With r²SCAN+rVV10, we obtain for Cu₂GeTe₂Se in Cc a volume of 24.6 Å³ per atom.
With PET-OMat-S (machine-learned potential), we obtain for NbAlC₂ in P3m1 a volume of 12.5 Å³ per atom.
Calculations on NbIO2F4 in C2 with r²SCAN+D4 yield a volume of 15.9 Å³ per atom.
With r²SCAN+rVV10, we obtain for CuBr-IV in P4/nmm a volume of 21.3 Å³ per atom. Measurements on CuBr (F-43m) find a volume of 23.09 Å³/atom (diffraction).
Calculations on Sr₂ZrGeS₆ in P3̄m1 (under an applied pressure of 4.5 GPa) with PBEsol yield a volume of 20.5 Å³ per atom.
Calculations on GeBi₂Te₄ in R3̄m ((0001) plane strained biaxially by -2%) with rVV10 yield a volume of 33.3 Å³ per atom. Experiment gives unstrained GeBi2Te4 (R-3m) a volume of 29.61 Å³/atom (diffraction).
With r2SCAN, we obtain for EuCoIrAs₂ in I4̄m2 a volume of 18.6 Å³ per atom.
Calculations on MoAu in Pm-3m with PBE yield a volume of 17.0 Å³ per atom.